Formula; Space group; Case; Theory; Remark; Result
Bi3S6Sb; R-3m; neutral vacant antimony site (Va_Sb); r²SCAN+rVV10; -; M_tot(with vacancy) − M_tot(pristine) 0.00 μB
Ca4O11Ti4; Pm; -; r²SCAN+U; -; "shear modulus G 71.6 GPa; Young's modulus 184 GPa; Poisson's coefficient ν 0.28; ρ 3.88 g/cm³; hydrostatic bulk modulus 142 GPa; universal elastic anisotropy index 0.25"
Sc6NiSn2; P-62m; -; DFT (r2SCAN); -; average interband contribution to Im(ε) in the 800–2500 nm range 23
hafnium(IV) oxide; -; nitrogen diffusing interstitially, monoclinic, 3+ charge state; CCSD(T) embedded in RPA+; "In earlier runs, with structures that HSE06 relaxed itself, its barrier was 1.56 eV, so r2SCAN's may not suit this or the later methods; this method missed its lab check"; hopping barrier within the (1 0 0) plane 1.70 eV
Fe3O8Te; P2; for T = 600 K; r²SCAN+U; -; "cubic-to-harmonic force ratio in percent at classical thermal displacements 20; four-phonon percentage of the total scattering rate of heat-carrying phonons 5; percentage of lattice thermal conductivity from wave-like tunnelling 11"
scheelite-type lutetium vanadate; I4_1/a; lutetium self-interstitial (Lu_i); r²SCAN with HSE06 band edges; -; emission FWHM at 300 K for hole capture in charge state +2 0.57 eV
Rh3Bi2Se2; C2/m; P substituting for Se, 1 in 8; PET-OMat-S (machine-learned potential); -; substitution energy E_sub 0.19 eV
FO5PbSeV; Pbca; -; r²SCAN, corrected for spin-orbit coupling; -; formation energy per atom -1.81 eV atom⁻¹
Al2Ga4PSb5; R3; -4.5% biaxial (10-10) strain at constant perpendicular cell length; DFT (r2SCAN); -; "elastic strain energy 55.44 meV per atom; mean in-plane stress (negative in compression) -7.753 GPa"
Ge5Nd2Ru3; Ibam; -; DFT (r2SCAN); -; "shortest Ru–Ge bond length 2.45 Å; shortest Nd–Ge bond length 3.00 Å"
lead monotelluride; Cmcm; -; r²SCAN+rVV10; -; "electric field gradient V_zz at Pb -16.5 ×10²¹ V/m²; η of the EFG at Pb 0.13; electric field gradient V_zz at Te -1.28 ×10²¹ V/m²; η of the EFG at Te 0.28"
Ga2HfMo5; P-4m2; -; DFT (PBEsol); -; bulk modulus K 219 GPa
S2Sc2Te; P-3m1; -; optB88-vdW; -; frequency of the lowest Γ-point optical mode (negative values denote imaginary frequencies) 79.08 cm^-1
Ge2RuZr; Pbam; -; DFT (r2SCAN); -; "partial DOS of Zr 4d states at E_F per eV and Zr atom 0.67; partial DOS of Ru 4d states at E_F per eV and Ru atom 0.60; partial DOS of Ge 4s states at E_F per eV and Ge atom 0.015; partial DOS of Ge 4p states at E_F per eV and Ge atom 0.12"
monoclinic vaterite (calcium carbonate); C2/c; -; PBEsol ΔSCF, scaled to measurement; -; estimated E_abs (Ce³⁺, lowest 4f→5d) 3.52 eV
Pd8Zn2Zr; C2/m; -; DFT (r2SCAN); -; "electric field gradient V_zz at Zr -0.55 ×10²¹ V/m²; η of the EFG at Zr 0.63; Zr quadrupolar coupling constant C_Q (absolute value) 2.35 MHz; highest pure quadrupole resonance frequency of zirconium 0.662 MHz; electric field gradient V_zz at Zn -1.90 ×10²¹ V/m²; η of the EFG at Zn 0.23"
Ge2Ru3SiZr3 (0001) surface; P-62m; terminated by Zr3Si over Ru3Ge2; DFT (r2SCAN); -; WF 3.83 eV
AlK3O3; C2/m; -; DFT (r2SCAN); -; "potassium 3p occupation number per atom 6.0; normalized first moment of the occupied K 3p projected density of states about the VBM -12.57 eV; aluminum 3p occupation number per atom 0.7; normalized first moment of the occupied Al 3p projected density of states about the VBM -2.17 eV; oxygen 2p occupation number per atom 5.3; normalized first moment of the occupied O 2p projected density of states about the VBM -1.18 eV"
Ba6HfO8; Fm-3m; at 300 K; DFT (r2SCAN); -; "cubic-to-harmonic force ratio in percent at classical thermal displacements 18; four-phonon percentage of the total scattering rate of heat-carrying phonons 12; percentage of lattice thermal conductivity from wave-like tunnelling 21"
K2O12Os3Ru; C2; -; DFT (r2SCAN); -; "oxygen 2p occupation number per atom 4.8; occupied O 2p band centre relative to E_F -4.37 eV"
MoRhTiV; P4mm; -; DFT (r2SCAN); -; "average partial charge on titanium by Bader partitioning 1.29 e; average partial charge on vanadium by Bader partitioning 0.85 e; average partial charge on molybdenum by Bader partitioning -0.80 e; average partial charge on rhodium by Bader partitioning -1.34 e"
Ba3Cu2Rb2S10Sb2; C2/m; -; r²SCAN + spin-orbit coupling; The undoped crystal's own electrons and holes change the coefficient by 10 μV/K or more up to 10¹⁸ per cm³ at 900 K, and the second set's often at heavier doping and lower temperature too. Those values hang on the gap, and on giving electrons and holes the same relaxation time. r2SCAN usually makes a gap too narrow; Seebeck coefficient S of the undoped material at 900 K -328 uV/K
Br6Cs2Np; Fm-3m; bromine-site chlorine (Cl_Br), 1/24 substitution; HISS; not the ground state; "total spin magnetic moment of the cell 12 μB; highest spin moment of any atom 2.938 μB"
NaCl-type scandium monophosphide; -; -; DFT (r2SCAN); -; "N(E) within ~0.4 eV of E_F 0.105 states/eV per atom; Hill shear modulus 69.30 GPa; VRH Young's modulus 169.6 GPa; single-crystal elastic constant C11 226.7 GPa; single-crystal elastic constant C12 40.27 GPa; single-crystal elastic constant C44 56.74 GPa"